| Crystal | Symmetry | System | Theory | Remark | Result | experiment |
|---|---|---|---|---|---|---|
| Zr₂Co₂Au (101) surface | P4/mbm | 10.3 Å thick film | EV93 | - | computed band gap 0.0 eV | - |
| PrOI | P4/nmm | electrons | r2SCAN + spin-orbit coupling | - | highest power factor over relaxation time (300 K) 19 ×10¹⁰ W/(m K² s); highest power factor over relaxation time (600 K) 48 ×10¹⁰ W/(m K² s); highest power factor over relaxation time (900 K) 71 ×10¹⁰ W/(m K² s) | - |
| PtSeBr₂ | P1̄ | - | DFT-HSE06 | - | computed band gap 1.8 eV | - |
| PuTaO₆ | C2/m | - | DFT-r2SCAN | - | electron density of states mass 2.1 m_e; effective density of conduction states at 300 K 7.5e+19 per cm³; distance to the next conduction band of its spin 0.11 eV; hole mass 3.0 m_e; hole density of states mass 5.8 m_e; effective density of valence states at 300 K 3.5e+20 per cm³ | - |
| Fe4Sc2O9 | R-3c | - | r2SCAN+U | - | gain of the lowest order found, collinear or not, over the try's own 3.3 meV per magnetic atom; gain of a non-collinear order with the crystal held 5.8 meV per magnetic atom; angle between the nearest spins that lie on no one line 119 °; gain of a non-collinear order over the lowest collinear one 3.3 meV per magnetic atom; gain of a non-coplanar order over the lowest flat or collinear one 0.5 meV per magnetic atom; lead of the lowest order, collinear or not, over parallel spins 212 meV per magnetic atom | - |
| Mg₂RhZn (100) surface | Cmcm | Mg-terminated, with RhZn beneath | DFT-r2SCAN | - | tensile surface stress averaged over directions 1.3 N/m | - |
| Pd₃Cu₂Au₂ | C2/m | - | DFT-r2SCAN | - | electrons per atom (filled shells, Pd 4d) 9.4; band centre from the Fermi level (filled shells, Pd 4d) -2.28 eV; electrons per atom (filled shells, Cu 3d) 9.8; band centre from the Fermi level (filled shells, Cu 3d) -2.14 eV; electrons per atom (filled shells, Au 5d) 9.7; band centre from the Fermi level (filled shells, Au 5d) -4.36 eV | - |
| Nd2Zn6Ge3 | P-62m | - | r2SCAN + spin-orbit coupling | The undoped crystal's own electrons and holes change the coefficient by 10 μV/K or more up to 10²⁰ per cm³ at 300 K, up to 10²¹ at 600 K and up to 10²¹ at 900 K, and the second set's often at heavier doping and lower temperature too. Those values, of which some even have their sign reversed, hang on the overlap, and on giving electrons and holes the same relaxation time. r2SCAN can close a real gap | undoped Seebeck coefficient (300 K) -17 μV/K; undoped Seebeck coefficient (600 K) -16 μV/K; undoped Seebeck coefficient (900 K) -9 μV/K | - |
| Y₄Sn₂N | I4/mmm | - | DFT-r2SCAN | - | interband ε2 (0.5 eV) 33; interband ε2 (0.75 eV) 17; interband ε2 (1 eV) 14; interband ε2 (1.25 eV) 12; interband ε2 (1.5 eV) 12; interband ε2 (2 eV) 17 | - |
| Zr₄SnGe | Imma | - | GAM | - | density of states within about 0.4 eV of the Fermi level 0.771 states/eV per atom | - |
| LiSr₂CeSe₄ | P2/m | - | r2SCAN+rVV10 | - | net moment 0.0 μB/atom | - |
| Y2AuTe | Cmcm | - | DFT-HSE06 | - | free path beyond which half of the heat is carried at 300 K by the Boltzmann equation in HSE06 14.5 nm; share of the heat-carrying phonons' scattering that is by four-phonon collisions at 300 K by the Boltzmann equation in HSE06 10.7 %; rise in the lattice thermal conductivity in HSE06 at 300 K with one isotope of each element 1.02 % | - |
| Pb₂CdBeSe₄ | P3m1 | - | WC | - | hole mass (harmonic mean over directions) 0.767 m_e | - |
| Hf₃Ir₂Ga₃ | P6̄2m | - | DFT-r2SCAN | - | width of hyperbolic range 0.00 eV; mean interband ε2 from 800 to 2500 nm 52 | - |
| SrCu(AsO₄)F | P2₁2₁2₁ | - | r2SCAN+U | the magnetic order is undecided | largest atomic moment 0.74 μB; magnetisation 0.00 T; lead of parallel spins over the best other order 0.0 meV per magnetic atom | - |
| Tl₃DySc₂S₆ | C2/m | - | r2SCAN shifted to the HSE06 gap | 4f levels left out | computed onset above band gap 1.24 eV; onset of direct absorption at 10 per μm 3.17 eV; direct absorption at 589 nm 0.00 per μm; efficiency of an ideal solar cell 0.5 μm thick by direct absorption 4.6 % | - |
| FeCoAl2 | I4/mmm | (112) surface, ending in FeCoAl2 over FeCoAl2 | DFT-r2SCAN | - | surface energy 2.1 J/m2 | - |
| ZrAl5C4 | P3m1 | - | DFT (LDA) | - | energy of formation 0.1 eV/atom | - |
| Cs₂SrCl₄ | I4/mmm | constrained to the Cs₂CaCl₄ lattice | DFT-r2SCAN | - | lowest optical phonon at the zone centre (negative if imaginary) 35.43 cm⁻¹; mean electronic relative permittivity 2.491; long-wavelength refractive index (mean over directions) 1.578; birefringence (extraordinary less ordinary index) 0.007 | - |
| CaNi₂O₃(O₂) | Pmmn | - | r2SCAN+U | - | field gradient Vzz (Ca) 5.32 ×10²¹ V/m²; field gradient's asymmetry (Ca) 0.75; quadrupole coupling size (Ca) 5.24 MHz; highest NQR line (Ca) 1.06 MHz; field gradient Vzz (Ni) 0.97 ×10²¹ V/m²; field gradient's asymmetry (Ni) 0.16 | - |
| WO(P₂O₇) | C2/m | hole carriers | r2SCAN + spin-orbit coupling | The holes are so heavy that they may hop rather than move in bands, which the calculation assumes | Seebeck coefficient at 300 K (doping 1e+18 per cm³) 742 μV/K; Seebeck coefficient at 300 K (doping 1e+19 per cm³) 544 μV/K; Seebeck coefficient at 300 K (doping 1e+20 per cm³) 345 μV/K; Seebeck coefficient at 300 K (doping 1e+21 per cm³) 136 μV/K | - |
| monoclinic Cr₃Se₄ | - | - | DFT-PBEsol | - | phonon-limited resistivity at 300 K 63 μΩ cm | resistivity = 1100 μΩ cm (polycrystal, 300 K, van der Pauw) |
| Gd(SO₄)Cl | P2₁/c | - | r2SCAN and HSE06 | - | electronic permittivity 3.08; ionic permittivity 9.02; refractive index 1.76; birefringence 0.037; reflectance below the gap 0.075; electronic polarisability 10.0 Å³ per formula unit | - |
| FeTaF6 | Fm-3m | +1% uniaxial strain along [001] | CHGNet 0.3.0 (machine-learned potential) | - | energy relative to the unstrained cell 0.398 meV/atom; uniaxial stress, positive in tension 0.863 GPa | - |